Experimental results

CeS (B1, Fm-3m, 8 atoms per cell) by measurement -> conventional cell volume 192.7 Å³
UCl2O2 (Pnma, 20 atoms per cell, diffraction) by measurement -> conventional cell volume 419.8 Å³
Pd17Se15 (palladseite, Pm-3m, 64 atoms per cell, polycrystal, X-ray diffraction) by measurement -> conventional cell volume 1193 Å³
Na2Al2Si3H4O12 (Fdd2, Z = 8, 100 K, diffraction) by measurement -> conventional cell volume 2241 Å³
Eu2Ir2O7 (cubic pyrochlore, Fd-3m, 88 atoms per cell, single crystal, 100 K, single-crystal synchrotron X-ray diffraction) by measurement -> conventional cell volume 1085 Å³
CeNi3 (P63/mmc, 24 atoms per cell) by measurement -> conventional cell volume 357.3 Å³
MnSbRh (F-43m, 12 atoms per cell, diffraction) by measurement -> conventional cell volume 232 Å³
SrMnO3 (4H hexagonal, P63/mmc, 20 atoms per cell, powder, diffraction) by measurement -> conventional cell volume 232.8 Å³
KCeH2S2O9 (P21/c, Z = 4, 293 K, diffraction) by measurement -> conventional cell volume 793.5 Å³
Sm2InGe2 (P4/mbm, 10 atoms per cell, 120 K, diffraction) by measurement -> conventional cell volume 232.3 Å³
Sc2O3 (Ia-3, 80 atoms per cell, diffraction) by measurement -> conventional cell volume 918.3 Å³
BaTiO3 (Pm-3m, 5 atoms per cell, diffraction) by measurement -> conventional cell volume 64.45 Å³
Ru2MnGa (L21, Fm-3m, 16 atoms per cell, 298 K) by measurement -> conventional cell volume 215.1 Å³
LuVO4 (zircon, I41/amd, Z = 4) by measurement -> conventional cell volume 307.6 Å³
TiF2 (fluorite, Fm-3m, 12 atoms per cell, 298 K, X-ray powder diffraction) by measurement -> conventional cell volume 137 Å³
GdTeAs (Pnma, Z = 4, 153 K, diffraction) by measurement -> conventional cell volume 303.8 Å³
Ga3Tb (α, Ni3Sn type, P63/mmc, 8 atoms per cell) by measurement -> conventional cell volume 153.8 Å³
CuSe3I (R-3m, hexagonal axes, 90 atoms per cell, diffraction) by measurement -> conventional cell volume 2435 Å³
LiBH3C2NF4 (P21/c, Z = 4, 110 K, diffraction) by measurement -> conventional cell volume 569.6 Å³
YMnO3 (P63cm, 30 atoms per cell, 293 K, diffraction) by measurement -> conventional cell volume 372.3 Å³
MoSi2 (hexagonal C40, P6222, 9 atoms per cell, metastable phase) by measurement -> conventional cell volume 121.8 Å³
FeH10N3O14 (P-1, Z = 2, 100 K, diffraction) by measurement -> conventional cell volume 518.7 Å³
C6H7O3F (P212121, Z = 4, 150 K, diffraction) by measurement -> conventional cell volume 587.7 Å³
H8WS4N2 (Pnma, 60 atoms per cell, 150 K, diffraction) by measurement -> conventional cell volume 822.4 Å³